| Crystal | Symmetry | Method | Remark | Result | measured |
|---|---|---|---|---|---|
| hexagonal Mg2Ru | P-62m | DFT (r2SCAN) | - | largest atomic moment 0.96 μB; magnetisation 0.00 T; size of the spin polarisation at Fermi level 0.00 %; lead of parallel spins over the best other order -31.7 meV per magnetic atom | - |
| cubic CoSi3 | Im-3 | DFT (r2SCAN) | - | largest atomic moment 0.23 μB; magnetisation 0.06 T; size of the spin polarisation at Fermi level 2 %; lead of parallel spins over the best other order 5 meV per magnetic atom | - |
| triclinic MnTaO4 | P-1 | r2SCANh | - | largest atomic moment 3.29 μB; magnetisation 0.00 T; lead of parallel spins over the best other order -18 meV per magnetic atom | - |
| L12 CoPt3 | - | DFT (r2SCAN) | - | largest atomic moment 2.30 μB; magnetisation 0.62 T; size of the spin polarisation at Fermi level 8 %; lead of parallel spins over the best other order 50 meV per magnetic atom | ordered moment 1.64 μB (for Co, polarized neutron diffraction), saturation magnetisation 0.377 T |
| triclinic Cu2TiO3(SeO3) | P-1 | r2SCAN+rVV10 | the magnetic order is undecided | largest atomic moment 0.69 μB; magnetisation 0.20 T; lead of parallel spins over the best other order 0.0 meV per magnetic atom | - |
| tetragonal Fe8Co3Ga | P4/mmm | DFT (r2SCAN) | - | largest atomic moment 2.97 μB; magnetisation 2.26 T; size of the spin polarisation at Fermi level 16 %; lead of parallel spins over the best other order 69 meV per magnetic atom | - |
| monoclinic Ti7CuAl4 | Pm | DFT (r2SCAN) | - | largest atomic moment 1.10 μB; magnetisation 0.17 T; size of the spin polarisation at Fermi level 30 %; lead of parallel spins over the best other order 9 meV per magnetic atom | - |
| tetragonal Co5Cu3Be6 | P4/mmm | DFT (r2SCAN) | the magnetic order is undecided | largest atomic moment 2.00 μB; magnetisation 0.00 T; size of the spin polarisation at Fermi level 0.00 %; lead of parallel spins over the best other order -1 meV per magnetic atom | - |
| trigonal Cu5InO4 | P-3m1 | DFT (r2SCAN) | the magnetic order is undecided | largest atomic moment 0.56 μB; magnetisation 0.16 T; size of the spin polarisation at Fermi level 88 %; lead of parallel spins over the best other order 1 meV per magnetic atom | - |
| wurtzite CoO | P63mc | r2SCAN+U+rVV10 | - | largest atomic moment 2.45 μB; magnetisation 0.00 T; lead of parallel spins over the best other order -59 meV per magnetic atom | CoO (NaCl type): ordered moment 3.8 μB (for Co, low temperature, type 2 structure, moment 11.5 deg from [001], neutron diffraction) |
| monoclinic Li16Fe8CrB7O32 | C2 | hybrid DFT (HSE06) | the magnetic order is undecided | largest atomic moment 3.80 μB; magnetisation 0.13 T | - |
| trigonal V2Mn3Ga | P-3m1 | DFT (r2SCAN) | - | largest atomic moment 3.07 μB; magnetisation 0.63 T; size of the spin polarisation at Fermi level 1 % | - |
| Mn3Co2Ge5 | P-3m1 | DFT (r2SCAN) | - | largest atomic moment 3.56 μB; magnetisation 0.91 T; size of the spin polarisation at Fermi level 3 %; lead of parallel spins over the best other order 12 meV per magnetic atom | - |
| tetragonal Bi2NiO6 | P42/mnm | DFT (r2SCAN) | - | largest atomic moment 1.60 μB; magnetisation 0.00 T; lead of parallel spins over the best other order -17 meV per magnetic atom | - |
| Ba4Au2Br | R-3m | r2SCAN+rVV10 | the magnetic order is undecided | largest atomic moment 0.04 μB; magnetisation 0.03 T; size of the spin polarisation at Fermi level 39 % | - |
| orthorhombic MgTi2Au | Pmmm | DFT (r2SCAN) | - | largest atomic moment 0.48 μB; magnetisation 0.00 T; size of the spin polarisation at Fermi level 0.00 % | - |